According to r2SCAN, Bi₂FInO₄ (space group C2/m) has a volume of 14.1 Å³/atom.
According to r²SCAN shifted to the HSE06 gap, BaCeCrN₄ (space group P2₁/m) has a calculated onset above band gap of 0.06 eV, an onset of direct absorption at 10 per μm of 2.45 eV, a direct absorption at 589 nm of 0.00 per μm and an efficiency of an ideal solar cell 0.5 μm thick by direct absorption of 14.5 %.
According to r2SCAN, BEu₃O₉W (space group P6₃) has an other spins edge below the valence band top of 0.41 eV and an other spins edge above the conduction band bottom of 2.73 eV.
According to r²SCAN+rVV10, AlCY (space group Cmcm) has a plasma frequency of 2.78 eV, a rms Fermi velocity of 6.32 ×10⁵ m/s, a resistivity times mean free path of 42.0 ×10⁻¹⁶ Ω m², a lowest plasma frequency of 2.35 eV, a highest plasma frequency of 3.36 eV and a resistivity times mean free path along best axis of 30.3 ×10⁻¹⁶ Ω m².
At the MS1 level, low-pressure BMg₃N₃ (-0.75% equibiaxial strain in (0001)) shows a volume of 12.3 Å³/atom. In the lab, unstrained BMg3N3 (P63/mmc) shows a volume of 12.46 Å³/atom (diffraction).
At the r2SCAN level, Ag₂Ti (space group P6/mmm) shows a plasma frequency of 4.78 eV, a rms Fermi velocity of 4.47 ×10⁵ m/s, a resistivity times mean free path of 9.91 ×10⁻¹⁶ Ω m², a lowest plasma frequency of 4.23 eV, a highest plasma frequency of 5.72 eV and a resistivity times mean free path along best axis of 7.16 ×10⁻¹⁶ Ω m².
According to r2SCAN, CoIr₂Ti (space group P4/mmm) (remark: metallic, and in good metals electrons carry most of the heat) has a bulk over shear modulus of 2.06, a longitudinal sound speed of 5.28 km/s, a transverse sound speed of 2.87 km/s, a mean sound speed of 3.20 km/s, a Debye temperature of 400 K and a minimum lattice thermal conductivity of 1.1 W/(m K).
At the r²SCAN+rVV10 level, BaGaGeNSr (space group P2₁/m) (temp. 600 K) shows a frequency below which heat is carried in 100 nm grains (50%) of 52 cm-1 and a frequency below which heat is carried in 100 nm grains (90%) of 108 cm-1.
At the HSE06 level, Au₃In₂Pd₂ (space group C2/m) shows a density of states within about 0.2 eV of the Fermi level of 0.263 states/eV per atom, a shear modulus (Hill average) of 29.95 GPa, a Young's modulus (Hill average) of 83.36 GPa, a Poisson's ratio (Hill average) of 0.392, a longitudinal speed of sound in a polycrystal of 3.481 km/s and a transverse speed of sound in a polycrystal of 1.469 km/s.
At the PBEsol level, Fe₄N₃ (space group I4/mmm) (ferromagnetic (110) planes stacked antiferromagnetically) shows a net magnetic moment of 0.26 μB/atom.
At the LDA level, ordered ZnS₀.₆Te₀.₄ (space group C2) (+3% uniaxial deformation along [010]) shows an energy relative to the unstrained cell of 3.507 meV/atom and a uniaxial stress, positive in tension of 1.776 GPa.
According to r2SCAN, PdCo2Sn4 (space group C2/m) (+0.8% biaxial strain in the (100) plane) has a longest distance from Sn to its first shell of neighbours of 3.247 Å and a strain normal to the (100) plane of -0.731 %.
According to r²SCAN+rVV10, amorphous Ge–Te–Se (23 at.% Ge, 40 at.% Te and 37 at.% Se) (remark: a learned potential made the glass; this method failed its lab check; its conductivities tend to be low) has a Allen-Feldman thermal conductivity at 300 K of 0.122 W/(m K) and a thermal diffusivity at 300 K of 0.103 mm²/s.
At the r²SCAN + SOC level, C₂₁H₁₄ClNO (space group P-1) shows a valence spin splitting of 0.00 meV, a valence spin splitting coefficient α of 0.00 eV Å, a conduction spin splitting of 0.00 meV and a conduction spin splitting coefficient α of 0.00 eV Å.
According to r²SCAN+rVV10, Bi₂CuSr₆ (space group P-62m) has an elastic constant (C11) of 48.8 GPa, an elastic constant (C12) of 17.7 GPa, an elastic constant (C13) of 16.5 GPa, an elastic constant (C33) of 45.2 GPa and an elastic constant (C44) of 19.7 GPa.
According to PBEsol, CaRhO6I (space group P312) has a lowest optical phonon at the zone centre (negative if imaginary) of 170.2 cm⁻¹, a mean electronic relative permittivity of 6.101, a long-wavelength refractive index (mean over directions) of 2.470 and a birefringence (extraordinary less ordinary index) of -0.830.
According to r2SCAN, Sr2CaAlGe2 (space group Ibam) has an electrons per atom (filled shells, Al 3p) of 2.1, a band centre from the Fermi level (filled shells, Al 3p) of -4.43 eV, an electrons per atom (filled shells, Ge 4s) of 1.6, a band centre from the Fermi level (filled shells, Ge 4s) of -8.41 eV, an electrons per atom (filled shells, Ge 4p) of 3.9 and a band centre from the Fermi level (filled shells, Ge 4p) of -2.31 eV.
At the r²SCAN+U level, ilmenite-type Cl₃MnNa shows a largest spin moment within a sphere of 4.50 μB.
At the r²SCAN+U level, MnNa₂Ni₂O₆ (space group C2/m) shows a hole mass (along a) of 1.6 m_e, a hole mass (along b) of 2.4 m_e and a hole mass (normal to the ab plane) of 39 m_e.
According to r2SCAN, ordered In₀.₇₅Ga₀.₂₅P₀.₇₅As₀.₂₅ (space group Cm) (-2.4% equibiaxial strain in (001)) has a lowest optical phonon at the zone centre (negative if imaginary) of 46.21 cm⁻¹.
According to HSE06, Ga on Si's site next to a vacancy of Si in 4H-SiC (space group P63mc) (remark: Ga_Si–v_Si(-1) can rearrange into a lower defect; Ga_Si–v_Si can rearrange into a lower defect; another spin is within 0.1 eV) has a net spin moment (charge -1) of 2 μB.
According to r2SCAN, F₆GaIn₂ (space group C2/m) has a mean Bader charge (In) of 1.22 e, a mean Bader charge (Ga) of 2.21 e and a mean Bader charge (F) of -0.78 e.
At the r²SCAN+rVV10 level, ordered Ba₂SeI₀.₅Br₀.₅ (space group P2/m) shows a permittivity at 633 nm (ε1) of 0.37 and a permittivity at 633 nm (ε2) of 0.68.
At the r2SCAN level, a Sb–S defect pair (Sb_Ge–S_Ge) in diamond-cubic Ge shows a binding energy (positive if they attract) (S_Ge(0) + Sb_Ge(+1) → S_Ge–Sb_Ge(+1)) of 0.84 eV.
At the r2SCAN level, Cu₂Gd₂O₂STe (space group P4mm) shows a mean electron effective mass of 0.48 m_e.
At the r²SCAN+rVV10 level, BKSe₃Tl₂ (space group P2₁/m) shows an electron mass (along b) of 0.27 m_e, an electron mass (at 14° from the normal to the ab plane) of 0.76 m_e and an electron mass (at 14° from a) of 1.8 m_e.
At the r2SCAN level, a SiTa₂(100) slab (space group Pnma) (d_slab = 16.8 Å) shows a density of states within about 0.2 eV of the Fermi level of 0.493 states/eV per atom.
At the r2SCAN level, Bi₂MgZr₆ (space group P-62m) shows a mean Bader basin volume (Mg) of 6.5 Å³, a mean Bader basin volume (Zr) of 22.9 Å³ and a mean Bader basin volume (Bi) of 33.5 Å³.
According to r²SCAN+U, O₃SiV (space group C2/c) (temp. 300 K) has a lattice thermal conductivity within one 100 nm grain (a) of 9.9 W/(m K), a lattice thermal conductivity within one 100 nm grain (b) of 8.4 W/(m K) and a lattice thermal conductivity within one 100 nm grain (c) of 14 W/(m K).
At the r²SCAN+rVV10 level, tetragonal GeO₂ (100) with a tetragonal TiAl (110) overlayer shows a shortest distance across of 1.81 Å and an interface dipole of -1.50 eV.
According to HSE06, O₇P₂PbPd (space group Pnma) has a calculated least direct gap of 2.55 eV, a calculated band gap with spin-orbit coupling of 2.52 eV and a calculated least direct gap with spin-orbit coupling of 2.53 eV.
According to AM05, Au₄ScZn₃ (space group P4/mmm) (in the TiAu₄Zn₃ lattice) has a calculated band gap of 0.00 eV.